Simulation summary

hybrid DFT (HSE06) predicts that Tl2SnAs2Se6 (space group P-3) has a computed smallest direct band-gap energy Eg,dir of 1.35 eV and a computed electronic band gap Eg with SOC included of 1.03 eV. Experiment gives it a band gap of 1.08 eV (powder, diffuse reflectance).
hybrid DFT (HSE06) predicts that Ga2AlTe3 (space group C2/m) has a computed smallest direct band-gap energy Eg,dir of 2.06 eV.